Computed values

CuAu-type copper gallium sulfide, NSP calculation; HSE06; mean atomic volume 18.9 Å³ per atom [experiment: CuGaS2 (I-42d): volume = 18.75 Å³/atom (diffraction)]
Ta3SbN4O4 in Cm; r2SCAN; mean atomic volume 13.6 Å³ per atom
MgHfGe₂Te₆ in R3; r²SCAN+rVV10; mean atomic volume 31.1 Å³ per atom
NbMoO₃Br₅ in P1, NSP calculation; vdW-DF3-opt2; mean atomic volume 25.2 Å³ per atom
HfZrNb₂N₄ in Cmmm; PBEsol; mean atomic volume 11.0 Å³ per atom
anatase titanium dioxide; PET-OMAD-S (machine-learned potential); mean atomic volume 11.3 Å³ per atom [experiment: volume = 11.35 Å³/atom (298 K, diffraction)]
LuPdGe in P63mc; MACE-MPA-0 (machine-learned potential); mean atomic volume 19.2 Å³ per atom
AlB₃N₄ in P4̄3m; PBEsol; mean atomic volume 7.0 Å³ per atom
Cs₃AsS₃ in P2₁3; HSEsol; mean atomic volume 37.1 Å³ per atom
hcp lutetium, P = 0.5 GPa; PET-OMAD-S (machine-learned potential); mean atomic volume 26.8 Å³ per atom [experiment: Lu (P63/mmc) at ambient pressure: volume = 29.50 Å³/atom (diffraction)]
CsAgBr₃ in C222₁; r2SCAN; mean atomic volume 33.4 Å³ per atom
Si₂GeSn in Pmm2, (001) biaxial strain, ε = +2.25%; PBEsol; mean atomic volume 24.5 Å³ per atom